According to r2SCAN, NbRhSi (space group Pnma) has a rigidity modulus of 125 GPa and an E-modulus of 319 GPa.
At the r2SCAN level, Ni2Si2Zr (space group I4/mmm) shows a V/N of 13.6 Å^3/atom. In experiments on Ni2Si2Zr (I4/mmm), the volume is 13.61 Å³/atom (diffraction).